First-principles data

Crystal & Symmetry & Case & Functional & Remark & Result & lab value \\
\hline
strontium vanadium oxide (Sr₂V₂O₇) & C2/m & substitutional lanthanum on the strontium site & HSE06 & - & donor level (+/0) above Ev 4.22 eV; donor level (+/0) below Ec 0.67 eV & - \\
cesium telluride (Cs₂Te₅) & Cmcm & - & r2SCAN and r2SCAN+rVV10 & - & optical permittivity ε_opt 9.85; lattice contribution to the static dielectric constant 8.03; refr. index 3.14; refractive index anisotropy (Δn) 0.673; sub-bandgap reflectance 0.267; clamped-ion polarisability 52.1 Å³ per formula unit & - \\
zirconium sulfide (Zr₂₁S₈) & I4/m & - & r²SCAN & - & ρ 6.41 g/cm3; E_coh per atom 5.89 eV atom⁻¹; density of states at the Fermi energy 0.826 per eV per atom & - \\
B2 CsCl & - & (211) slab, CsCl termination above CsCl, from the bulk band edges & r2SCAN+rVV10 & - & valence band maximum below the vacuum level 6.06 eV & CsCl (Pm-3m): surface ionisation energy 7.71 eV (photoelectric threshold) \\
Mg₂P₂Se₆ & R3̄ & - & r2SCAN+rVV10 shifted to the HSE06 gap & - & direct absorption onset at α = 1 μm⁻¹ 3.43 eV; theoretical absorption onset energy minus bandgap 0.42 eV; direct absorption onset at α = 10 μm⁻¹ 3.70 eV; direct absorption coefficient at 589 nm 0.00 per μm; limiting efficiency of a 0.5-micrometre-thick solar cell based on the direct absorption spectrum 2.0 % & - \\
BaCu₄TiO(PO₄)₄ & P42₁2 & - & r2SCAN+U & - & Curie–Weiss temperature -15 K & - \\
intermetallic Nb₃VAu₂ & P1 & - & HISS & doubtful: it includes the strain energy of another functional's geometry & E − E(Amm2 ordering) 14.44 meV per atom & - \\
BiSbTe₃ & P2/m & substitutional tantalum on the bismuth site, at the chemical potential limit most favorable to the defect & r2SCAN+rVV10 with HSE06 band edges & further charges may be stable & defect formation energy of the +2 charge state for EF at the valence band edge 0.49 eV; defect formation energy of the +1 charge state for EF at the valence band edge 0.86 eV; defect formation energy of the 0 charge state for EF at the valence band edge 1.37 eV & - \\
TbBS3 & Pna21 & - & r²SCAN & signs depend on the cell's orientation & d32 (SHG) 17.4 pm/V; d33 (SHG) -14.9 pm/V; d31 (SHG) -4.77 pm/V & - \\
SiGeS2Se2 & C2/m & 1 + 1 superlattice & rev-vdW-DF2 & - & E_f -0.41 eV atom⁻¹ & - \\
silver gold fluoride (Ag₂AuF₆) & C2/c & - & r²SCAN & - & magnetization M 0.00 μ_B/atom & - \\
Mg2SeTe & P4/mmm & - & PBEsol & - & lowest zone-center optical phonon frequency (negative if imaginary) 39.00 cm⁻¹ & - \\
intermetallic Ba₆AgAu₅ & Immm & - & r²SCAN & - & visible light transmittance of a 10 nm film 52 %; width of the energy range where the principal components of Re ε differ in sign 0.00 eV; average imaginary part of the interband relative permittivity (800–2500 nm) 4.3 & - \\
scandium selenide (ScSe) & P6₃/mmc & with the lattice vectors of ScTe & PBEsol & - & mean density of states in a window of roughly ±0.2 eV centred on EF 0.910 states/eV per atom; modulus of rigidity (Hill average) 28.50 GPa; VRH Young's modulus 65.66 GPa; elastic stiffness constant C11 62.06 GPa; elastic stiffness constant C12 2.07 GPa; elastic stiffness constant C13 22.56 GPa & - \\
ordered Hg₀.₂Cd₀.₈S & R3m & oxygen at an interstitial site & the study of a defect in DD-RSH-CAM (with r2SCAN+rVV10's lattice and size correction) & - & donor level below the CBM (DD-RSH-CAM) 1.04 eV; deepest defect level from the nearest band edge (DD-RSH-CAM) 0.98 eV & - \\
intermetallic TiNiAl & Cmcm & - & r²SCAN & - & maximum local magnetic moment 0.76 μB; Js 0.30 T; magnitude of the spin polarization at the Fermi level 22 %; min(E_non-FM) − EFM 13 meV per magnetic atom & - \\
chalcopyrite AgAlTe₂ & - & - & HSE06 & - & theoretical minimum direct band gap 2.06 eV & band gap 2.2 eV (chalcopyrite) \\
magnesium beryllium sulfide (MgBe₂S₃) & Cc & (331̄) slab, S termination above MgBe₂S, from the bulk band edges & r²SCAN & - & surface electron affinity χ 3.05 eV & - \\
francium silver bromide (Fr₄AgBr₃) & Cmmm & - & r2SCAN+rVV10 & - & formation energy relative to the convex hull 115 meV per atom; ρ 5.07 g/cm3; DFT+SOC formation energy -1.381 eV atom⁻¹ & - \\
intermetallic Ti₃Cu₄ & I4/mmm & +1% strain applied along the [001] axis & PBEsol & - & mean density of states in a window of roughly ±0.2 eV centred on EF 0.533 states/eV per atom; spin polarization near EF 2.63 %; largest local spin magnetic moment μ_spin 0.263 μB; strain-induced change in total energy 0.649 meV per atom; uniaxial stress σ (positive in tension) 1.420 GPa & unstrained Ti3Cu4 (I4/mmm): ordered moment 0.17 μB (single crystal, for Ti, 5 K, single-crystal neutron diffraction) \\
Co2RuInN & P4/mmm & - & r²SCAN & - & Co–N nearest-neighbor distance 1.93 angstrom; Ru–N nearest-neighbor distance 2.03 angstrom; Ru–In nearest-neighbor distance 2.73 angstrom & - \\
CaYON & P4/mmm & - & r2SCAN shifted to the HSE06 gap & - & ordinary refractive index at 589 nm 2.76; refractive index along the c axis at 589 nm 2.33 & - \\
corundum-type In₂O₃ & - & - & r2SCAN shifted to the HSE06 gap & - & theoretical absorption onset energy minus bandgap 0.38 eV; direct absorption onset at α = 10 μm⁻¹ 3.83 eV; direct absorption coefficient at 589 nm 0.00 per μm; limiting efficiency of a 0.5-micrometre-thick solar cell based on the direct absorption spectrum 3.8 % & - \\
Ta₃N₅(001) covered by InAs(110) & - & - & r2SCAN+rVV10 with HSE06 band edges & - & VBO (InAs − Ta₃N₅) 0.86 eV; CBO (InAs − Ta₃N₅) -1.08 eV & - \\